r²SCAN, of the electrons alone, at long wavelengths run on rhodium orthovanadate (RhVO4) [I4_1md] finished: refractive index n = 3.950, birefringence = 0.243
r²SCAN, of the electrons alone, at long wavelengths run on Pb2SeBr2 [P-3m1] finished: birefringence = 0.495, refractive index n = 2.613
DFT-PBEsol run on NaB2P2 [Pmm2] finished: average volume per atom = 17.0 Å³ per atom
DFT-r2SCAN run on rubidium lutetium tin oxide RbLuSn2O6 [C2/m] finished: net magnetization = 0.00 μ_B/atom
r²SCAN with independent particles and r²SCAN's gap run on tripotassium hexafluorocobaltate (K3CoF6) [Fm-3m], gap: own, wavelength: 589, thickness: 500 finished: IPA optical dielectric constant = 2.32
DFT-HSE06 run on delafossite LaCuO2 [R-3m] finished: theoretical VBM–CBM gap = 3.95 eV
DFT-PBE run on Pt2CuAl intermetallic [P3m1] finished: average volume per atom = 14.5 Å³ per atom
a learned potential, at 300 K with vibrations, on a structure that the potential relaxed and DFT didn't run on double perovskite Ba2CoMoO6 finished: MLIP atomic volume at 300 K with phonon contributions = 13.18 Å³ per atom; vs experiment: volume 13.22 Å³/atom (diffraction)
DFT-PBEsol run on NiAs-type ScTe [P63/mmc], -2.4% uniaxial strain along [0001] finished: lowest optical phonon frequency at Γ (imaginary shown as negative) = 122.4 1/cm, phonon resistivity ρph perpendicular to c at T = 300 K = 59.84 micro-ohm cm, c-axis resistivity due to electron-phonon scattering at 300 K = 31.36 micro-ohm cm, total EPC strength λ = 0.352, electron MFP at 300 K = 4.323 nm
DFT-HSE06 run on NaSrAlWO6 [F-43m] finished: theoretical Eg^dir = 4.00 eV
DFT-HSE06 run on OsPS [P21/c] finished: theoretical VBM–CBM gap = 1.68 eV
DFT-PBE run on SnSiC2 [P3m1], neutral C vacancy (site 1 of 6), 36-atom cell (remark: doubtful: the moment doesn't fit the electron count, so bands are partly filled on this k-mesh) finished: total spin moment ms of the cell = 1.621 μB, largest local spin magnetic moment μ_spin = 0.170 μB
DFT-r2SCAN run on GePO2F5 [C2] finished: ΔEf = -2.54 eV per atom
DFT-r2SCAN run on lithium copper chromium oxide LiCuCrO4 [I-4] finished: average volume per atom = 12.4 Å³ per atom
DFT-PBEsol run on fluorite-type AuIn2 finished: electron-phonon resistivity at 300 K = 7.7 micro-ohm cm; vs experiment: resistivity 6.3 μΩ cm (273 K)
DFT-PBEsol run on O3-lithium cobalt dioxide finished: lowest optical phonon frequency at Γ (imaginary shown as negative) = 241.9 1/cm, isotropic average of the lattice thermal conductivity tensor at 300 K = 28.29 W/mK, lattice thermal conductivity perpendicular to the c axis at 300 K = 38.64 W/mK, lattice contribution to the c-axis thermal conductivity at 300 K = 7.601 W/mK, mean phonon thermal conductivity κph at 300 K, excluding phonon-isotope scattering = 28.77 W/mK; vs experiment: thermal conductivity 4 W/(m K) (polycrystal, 280 K, steady-state)
an optimally tuned hybrid (PBE-based) run on α-BaCu2S2 finished: tuned short-range exact-exchange mixing parameter = 26.3 %, second central moment of the Wannier function used in the tuning procedure = 0.69 Å²
VASP (PBEsol with hybrid band edges) run on SnSe containing 10^18.35 Na atoms/cm³, grown at 300 °C and anion richness 0.98 (0 = anion-poor, 1 = anion-rich) finished: log₁₀ of the free-hole density nh in cm⁻³ = 18.38, acceptor ionisation energy = 0.00163 eV, thermodynamic supersaturation = -0.246 eV
DFT-HSE06 run on rubidium gold sulfide Rb3AuS2 [R-3c] finished: theoretical Eg^dir = 3.32 eV
DFT-r2SCAN run on RuPdAl2 intermetallic [Fm-3m] finished: net magnetization = 0.00 μ_B/atom
PBEsol+DMFT at 600 K with a fixed double counting run on YCo2 [P6/mmm], double counting: fixed, kelvin: 600 finished: relative DMFT spectral weight of the magnetic ions at the poorer gap edge (taken as 0 for no gap or a gap set by a wide band) = 0.0 %
r²SCAN+U run on strontium cobalt oxide SrCoO2 [P3_121] finished: ρ = 4.87 g/cm³, formation energy with respect to competing phases = 41 meV/atom
DFT (LDA) run on SnBiSbTe4 [R3m], freestanding sheet, 2-layer finished: cleaving energy = 0.29 J m-2
DFT-r2SCAN run on barium hexagallate (BaGa12O19) [P6_3mc] finished: theoretical VBM–CBM gap = 3.00 eV
DFT-PBE run on CsCl-type LiHg [Pm-3m] (remark: without LO-TO splitting) finished: maximum zone-center phonon frequency (no LO-TO splitting) = 241 1/cm
DFT-r2SCAN run on vanadium tungsten carbide VW3C3 [P6_3mc], without spin polarization finished: ΔEf = -0.14 eV per atom
DFT-r2SCAN run on sodium magnesium niobium oxide Na4Mg3Nb2O10 [P1] finished: ΔEf = -2.62 eV per atom
DFT-PBEsol run on lutetium nickel silicide LuNi2Si2 [I4/mmm] finished: bulk modulus K = 154 GPa
PET-MAD-S 1.6 (machine-learned potential) run on Ga6AsSb5 [Cm] finished: θD from the mean sound velocity = 260.9 K
DFT-r2SCAN run on EuB2OF6 [P1] (remark: the magnetic order is undecided) finished: largest atomic magnetic moment = 6.82 μB, saturation magnetization = 0.73 T, energetic preference for ferromagnetism over the lowest-lying alternative ordering = 0.0 meV per magnetic atom
DFT-r2SCAN run on Ba3B2Se6 [R-3c] finished: r2SCAN electronic dielectric constant = 4.83
DFT-HSE06 run on Ba2SbTe [P2_1/c] finished: theoretical Eg^dir = 1.36 eV